Computed values

At the HSEsol level, Cu2MgSe2 [#115] (+1% uniaxial strain along [100]) (remark: doubtful: the step to a band edge, which was taken from another method's bands, may not hold here) shows a calculated energy band gap of 0.45 eV. According to r²SCAN, Ta3CuS6 [#12] has a calculated energy band gap of 0.00 eV. Experiment gives NaBr (Fm-3m) a band gap of 7.1 eV. At the HSE06@PBE level, rock-salt NaBr [Fm-3m] shows a calculated energy band gap of 5.31 eV. At the HSE06 level, AlAgNa2P2 [#72] shows a calculated energy band gap of 1.77 eV. In the lab, Al0.5In0.5P (alloy, F-43m) shows a smallest direct gap of 2.61 eV (film, 6e+17 carriers per cm³, p-type cladding layer in laser structure, photoreflectance). At the GW (G₀W₀@PBEsol) level, AlInP2 [#115] (+2.4% biaxial strain in the (100) plane, other dimensions held) shows a calculated energy band gap of 1.97 eV. Measurements on bulk Al (Fm-3m) find a band gap of 0 eV (a metal, no gap). According to RPBE+D3, Al(111) (9.2 Å film) has a calculated energy band gap of 0.00 eV. According to HSE06@PBE, CdPbO2 [P4mm] (at 3 GPa) has a calculated energy band gap of 2.09 eV. According to DD-r2SCANH with spin-orbit coupling, TiZrPb2O6 [#107] has a calculated energy band gap of 3.55 eV. At the r2SCAN+rVV10 level, Li2SeO4·H2O [P21] shows a calculated energy band gap of 5.07 eV. According to HSE06, K2O [#189] has a calculated energy band gap of 3.55 eV. According to HSE06, K2As [#71] has a calculated energy band gap of 0.19 eV. At the PBEsol level, ZrTi2C3 [#164] shows a calculated energy band gap of 0.00 eV. At the r2SCAN+rVV10 level, RbBr3 [#63] shows a calculated energy band gap of 2.47 eV. At the LDA level, SnCs4PI3 [#187] (+1% uniaxial strain along [0001]) shows a calculated energy band gap of 0.00 eV. Measurements on GaCuO2 (R-3m) at ambient pressure find a band gap of 2.55 eV (powder, optical absorption). At the PBEsol level, 3R-GaCuO2 (at 2.5 GPa) shows a calculated energy band gap of 1.00 eV. According to HSE06, Ca3Ga2N4 [C2/c] has a calculated energy band gap of 3.18 eV. As measured, GaAl2N3 (alloy, P63mc) has a band gap of 4.87 eV (film, optical transmittance and reflectance). At the HSE06 level, GaAl2N3 [P3m1] (-3% biaxial strain in the (0001) plane, other dimensions held) shows a calculated energy band gap of 4.14 eV. At the GW (G₀W₀@r2SCAN) level, Rb3CdF5 [P4/mmm] (start: r²SCAN) shows a calculated energy band gap of 7.57 eV. At the HSE03 level, Hg2SSe [#156] shows a calculated energy band gap of 0.00 eV. According to HSE06, BeLi4O3 [#20] has a calculated energy band gap of 7.18 eV. According to r²SCAN, Gd2C [#227] has a calculated energy band gap of 0.00 eV. At the PBE level, rhombohedral FeLaO3 shows a calculated energy band gap of 0.80 eV. At the PBEsol0 level, SnGeSi10 [#6] shows a calculated energy band gap of 1.35 eV. In experiments on unstrained NaCl (Fm-3m), the band gap is 9.0 eV. At the PBE+D3(BJ) level, NaCl (+1.6% uniaxial strain along [110]) shows a calculated energy band gap of 5.02 eV.